Simulation summary

| formula | symmetry | case | measured | theory | result |
|---|---|---|---|---|---|
| B₂CTe | - | 2D sheet, double layer, interlayer rotation 180°, B–B eclipsed across the interface | - | PBEsol | density of states within about 0.2 eV of the Fermi level 0.203 states/eV per atom |
| fluorite-type LaH₂ | Fm3̄m, #225 | -0.5% (001) biaxial strain | - | WC | density of states within about 0.2 eV of the Fermi level 0.317 states/eV per atom; mean Fermi velocity 5.083 10⁵ m/s |
| trigonal WSiC₂ | P3m1, #156 | - | - | PBE | density of states within about 0.2 eV of the Fermi level 0.350 states/eV per atom |
| tetragonal Ir₂RhPt | I4/mmm, #139 | - | - | r2SCAN | density of states within about 0.2 eV of the Fermi level 1.244 states/eV per atom; mean Fermi velocity 4.547 10⁵ m/s; shear modulus (Hill average) 170.9 GPa; Young's modulus (Hill average) 436.8 GPa; elastic constant C11 515.7 GPa; elastic constant C12 225.5 GPa |
| Au3In4Sn2 | P-3m1 | +2.25% uniaxial strain along [0001], other dimensions held | - | r2SCAN | density of states within about 0.2 eV of the Fermi level 0.352 states/eV per atom; energy relative to the unstrained cell 4.070 meV/atom; uniaxial stress, positive in tension 2.326 GPa |
| hcp Y | - | - | shear modulus 25.6 GPa (CRC handbook value), Young's modulus 66.1 GPa, C11 77.9 GPa (295 K, measured values compiled by Hearmon), C12 28.5 GPa (single crystal, 300 K) | PBEsol | density of states within about 0.2 eV of the Fermi level 1.963 states/eV per atom; mean Fermi velocity 2.752 10⁵ m/s; shear modulus (Hill average) 27.15 GPa; Young's modulus (Hill average) 67.14 GPa; elastic constant C11 76.98 GPa; elastic constant C12 24.39 GPa |
| tetragonal BaMg₄ | I4/mmm, #139 | - | - | LDA | density of states within about 0.2 eV of the Fermi level 0.847 states/eV per atom |
| MoZrTiN3 | I4mm | - | - | PBEsol | density of states within about 0.2 eV of the Fermi level 0.498 states/eV per atom |
| trigonal CaZn₂Sb₂ | P3̄m1, #164 | - | - | PBE+SOC | density of states within about 0.2 eV of the Fermi level 0.044 states/eV per atom |
| NbN | - | (10-10) film, about 8 Å thick, with Ta for the outermost Nb | - | LDA | density of states within about 0.2 eV of the Fermi level 0.479 states/eV per atom |
| LaB6 | Pm-3m | -2.4% biaxial strain in the (001) plane | - | WC | density of states within about 0.2 eV of the Fermi level 0.123 states/eV per atom |
| TiGeSb | P4/nmm | - | - | PBE+SOC | density of states within about 0.2 eV of the Fermi level 0.434 states/eV per atom |
| orthorhombic TiTa | Cmmm, #65 | +3% axial strain in the [100] direction | - | rSCAN | density of states within about 0.2 eV of the Fermi level 1.657 states/eV per atom; mean Fermi velocity 3.649 10⁵ m/s |
| tetragonal Ag₂CuIn | I4̄m2, #119 | keeping the Ag₂CuAl lattice | - | PBE | density of states within about 0.2 eV of the Fermi level 0.298 states/eV per atom |
| tetragonal Ge₂SiC | P4̄m2, #115 | +3% (001) biaxial strain | - | r2SCAN+rVV10 | density of states within about 0.2 eV of the Fermi level 0.041 states/eV per atom; energy relative to the unstrained cell 19.29 meV/atom; mean in-plane stress, positive in tension 6.017 GPa |
| RuRhAgCu | F-43m | on the lattice of RuRhAgAl | - | PBE | density of states within about 0.2 eV of the Fermi level 1.396 states/eV per atom; mean Fermi velocity 2.351 10⁵ m/s; spin polarisation near the Fermi level 28.05 %; largest spin moment on one atom 0.941 μB |
| rutile-type RhO₂ | - | 1.5 GPa | - | r2SCAN | density of states within about 0.2 eV of the Fermi level 0.607 states/eV per atom; Drude plasma energy (mean over directions) 3.718 eV; Drude plasma energy (in the basal plane) 3.904 eV; Drude plasma energy (along c) 3.317 eV; resistivity times mean free path, ρλ (mean over directions) 11.05 10⁻¹⁶ Ω m²; resistivity times mean free path, ρλ (in the basal plane) 10.55 10⁻¹⁶ Ω m² |
| rock-salt TiN | Fm-3m | - | plasma energy 7 eV | PBE | density of states within about 0.2 eV of the Fermi level 0.431 states/eV per atom; mean Fermi velocity 6.909 10⁵ m/s; Drude plasma energy (mean over directions) 7.594 eV; resistivity times mean free path, ρλ (mean over directions) 6.141 10⁻¹⁶ Ω m² |
| rhombohedral KTiSe₂ | R3m, #160 | -4.5% (0001) biaxial strain | - | PBEsol | density of states within about 0.2 eV of the Fermi level 0.585 states/eV per atom; mean Fermi velocity 3.273 10⁵ m/s; largest spin moment on one atom 0.000 μB; energy relative to the unstrained cell 20.89 meV/atom; mean in-plane stress, positive in tension -3.725 GPa |
| tetragonal VSi₂ | I4/mmm, #139 | - | - | PBEsol | density of states within about 0.2 eV of the Fermi level 0.410 states/eV per atom; mean Fermi velocity 4.970 10⁵ m/s |
| tetragonal TiWC | I4̄m2, #119 | - | - | PBEsol | density of states within about 0.2 eV of the Fermi level 0.557 states/eV per atom; shear modulus (Hill average) 108.3 GPa; Young's modulus (Hill average) 281.0 GPa; elastic constant C11 507.1 GPa; elastic constant C12 134.3 GPa; elastic constant C13 136.6 GPa |
| monoclinic CoNi₃Ge₂Si₂ | Pm, #6 | - | - | LDA | density of states within about 0.2 eV of the Fermi level 0.309 states/eV per atom |
| tetragonal TiTaRu₂ | P4/mmm, #123 | - | - | LDA | density of states within about 0.2 eV of the Fermi level 0.825 states/eV per atom; mean Fermi velocity 3.238 10⁵ m/s |
| cubic HfNi₂Ga | Fm3̄m, #225 | - | - | r2SCAN | density of states within about 0.2 eV of the Fermi level 0.667 states/eV per atom; mean Fermi velocity 3.729 10⁵ m/s |